DFT results

When CuIrLa2 [P2_1/m, No. 11] is calculated with r²SCAN, the width of the photon-energy interval showing hyperbolic behaviour is 0.00 eV, the chroma is 1, the L* is 75, the a* (+ red, − green) is 0.00, the CIELAB yellow-blue coordinate b* is -1 and the minimum principal-axis plasma energy ħω_p,min is 3.36 eV. When CoP2 [P21/c] is calculated with r²SCAN, the Fröhlich coupling constant α for holes is 0.177, the polaron binding energy E_p (holes) is 9.4 meV, the polaronic hole mass is 0.59 m0 and the effective LO phonon energy ħω_LO is 53 meV. When MnNi3 [Pmmn] is calculated with r²SCAN, the theoretical electronic band gap is 0.00 eV. Measurements on MnNi3 (ordered fcc, Pm-3m) find a band gap of 0 eV (metallic, no gap). We ran r2SCAN+rVV10 on Ac2LaK3S6 [C2/m, No. 12] and found that its theoretical electronic band gap is 3.09 eV. When MgHf2Ir [Fm-3m] is calculated with r2SCAN+SOC, the enthalpy of formation is -0.39 eV/atom. We ran PET-OMat-S (machine-learned potential) on Ga7AlN4P4 [P3m1] and found that its elastic modulus C44 is 50.49 GPa, its Hill-averaged Poisson ratio is 0.259, its Vickers hardness predicted by an empirical model is 8.757 GPa, its polycrystalline longitudinal elastic wave velocity v_l is 6.265 km/s, its aggregate shear-wave velocity V_S is 3.575 km/s and its Debye temperature from elastic constants is 470.4 K. When the (010) surface of MgHf5N6 [C2/m] (14.2 Å film) is calculated with BEEF-vdW (remark: doubtful: it includes the strain energy of another functional's geometry), the specific surface energy is 3.08 J m-2. We ran r2SCAN+rVV10 on Fr4ZnAs2 [R-3m] and found that its EFG V_zz (Zn) is -15.7 ×10²¹ V/m², its EFG asymmetry parameter η at the Zn site is 0.00, its magnitude of the Zn quadrupole coupling constant is 46.3 MHz, its highest-frequency Zn NQR line is 13.9 MHz, its EFG V_zz (As) is 5.29 ×10²¹ V/m² and its EFG asymmetry parameter η at the As site is 0.00. When CdI2 on PtTeSe is calculated with r2SCAN+rVV10 with HSE06 band edges, the CBO (CdI2 relative to PtTeSe) is 0.920 eV. We ran GGA-PBEsol on PdPt2La3Mg3 [P-62m, No. 189] (+1% biaxial strain parallel to (0001), zero out-of-plane strain) and found that its average DOS within approximately ±0.2 eV of the Fermi level is 0.731 states/eV per atom, its strain energy E_s is 2.196 meV per atom and its avg. in-plane stress (+ = tension) is 1.489 GPa. When Sc6Sn2O [Fm-3m] is calculated with r²SCAN, the DOS(E_F) is 0.53 per eV per atom. We ran r²SCAN on Ni3Hf2Si4 [Cmce, No. 64] and found that its G-modulus is 105 GPa and its tensile modulus is 266 GPa. We ran r2SCAN+U on Ca3V2O7 [Cm] and found that its average volume per atom is 11.6 Å3/atom. When an Ag substitutional on Y in ScY3O6 [R-3, No. 148] (1 out of 12) is calculated with r2SCAN+SOC (remark: doubtful: it includes the strain energy of another functional's geometry), the substitution energy E_sub is 10.77 eV. We ran r²SCAN on Rh2S3 [Pbcn] (no spin) and found that its enthalpy of formation is -0.63 eV/atom. When Rh2S3 (orthorhombic, Pbcn) is measured, the formation enthalpy is -243 kJ/mol (298 K). We ran r2SCAN+rVV10 on MgLa2S4 [Pnma, No. 62] and found that its average electron effective mass is 1.20 m0. When Ti2GaC [R3m] is calculated with r²SCAN, the optical absorption per unit volume of a small spherical particle in water between 400 and 700 nm is 13 μm²/μm³ and the optical absorption per unit volume of a small spherical particle in water between 700 and 1350 nm is 6.2 μm²/μm³. We ran r2SCAN+rVV10 on CdAs2 [Pna21] and found that its hole eff. mass (c direction) is 0.51 m0, its hole effective mass along the b axis is 0.65 m0 and its effective hole mass parallel to a is 0.96 m0. As measured, CdAs2 (I4122) has a hole mass of 0.094 m_e (along c, cyclotron resonance) and a hole mass of 0.346 m_e (in the basal plane, cyclotron resonance). When PtCoSc4 [C2/c, No. 15] is calculated with r²SCAN, the DOS at E_F with SOC is 0.77 per eV per atom and the cohesive energy per atom with spin-orbit coupling (SOC) is 4.86 eV/atom. We ran r2SCAN+D3(BJ) on CuRb5Sb2 [R-3m, No. 166] and found that its theoretical direct gap E_g,dir is 1.431 eV. When ordered Sn0.4375Si0.5625 [R3m, No. 160] is calculated with HSE (remark: doubtful: it includes the strain energy of another functional's geometry), the enthalpy of formation is 0.19 eV/atom. When CrRu3P2 [Pmc21] is calculated with r²SCAN, the (ρλ)_max (worst transport axis) is 49.2 ×10⁻¹⁶ Ω m². We ran HSE on a random mixed crystal of Ba5Nb1.5Ta2.5O15 [P-3m1, No. 164] and found that its theoretical band gap in the presence of spin-orbit coupling is 4.24 eV, its theoretical smallest valence-to-conduction band separation at the same k-point is 4.33 eV, its theoretical E_g bowing factor is 0.55 eV and its band gap bowing with SOC is 0.37 eV. When Na2Ni(SeO4)2·2H2O [P-1, No. 2] is calculated with r2SCAN+U, the lattice vibrational free energy at 50 K is 122 meV per atom, the lattice vibrational free energy at 100 K is 120 meV per atom, the lattice vibrational free energy at 200 K is 112 meV per atom, the lattice vibrational free energy at 298 K is 96 meV per atom, the lattice vibrational free energy at 600 K is 20 meV per atom and the lattice vibrational free energy at 1000 K is -131 meV per atom. When InBr2I [P-1, No. 2] (under 2 GPa) is calculated with HSE06+D3(BJ), the lowest optical phonon frequency at Γ (imaginary shown as negative) is 41.64 cm-1. When CsYVBr6 [P312] is calculated with r2SCAN+U+rVV10, the VB effective density of states at 300 K is 1.2e+21 per cm³, the ΔE to next VB (same spin) is 0.00 eV and the ΔE to VB top of opposite spin is 1.63 eV. When the (112) facet of BiGaTi5HfH2 [P4/mmm, No. 123] is calculated with GGA-PBEsol, the specific surface energy is 1.52 J m-2. When GaCsS2-mC16 [C2/c, No. 15] is calculated with r2SCAN+rVV10, the root mean square displacement (RMSD) of S along the crystallographic a axis at 298 K is 0.151 angstrom, the √⟨u_b²⟩ of S at 298 K is 0.154 angstrom and the 298 K rms displacement ⟨u_c²⟩^(1/2) of sulfur atoms is 0.121 angstrom. We ran EV93 on Al3NP2 [P3m1, No. 156] ((0001) plane strained biaxially by -1%) and found that its theoretical electronic band gap is 0.40 eV. When Be2C [Fm-3m] is calculated with r²SCAN, the B_0 is 207 GPa. We ran r2SCAN+rVV10 on MnAsTe4 [P2/m] and found that its EFG V_zz (Mn) is 0.24 ×10²¹ V/m², its EFG asymmetry parameter η at the Mn site is 0.64, its magnitude of the Mn quadrupole coupling constant is 1.95 MHz, its highest-frequency Mn NQR line is 0.547 MHz, its EFG V_zz (As) is 3.13 ×10²¹ V/m² and its EFG asymmetry parameter η at the As site is 0.92. We ran r2SCAN+rVV10 on GaInZnSe3S [P1, No. 1] (at T = 600 K) and found that its κ_ph is 3.1 W/(m·K), its isotope-pure lattice thermal conductivity (LTC) is 3.1 W/(m·K), its κ_lat (grain size 100 nm) is 2.0 W/(m·K), its lattice thermal diffusivity is 1.9 mm²/s, its heat capacity at constant volume (C_v) is 1.65 MJ/(m³ K) and its heat-capacity-weighted anharmonic linewidth (% of frequency) is 2.6.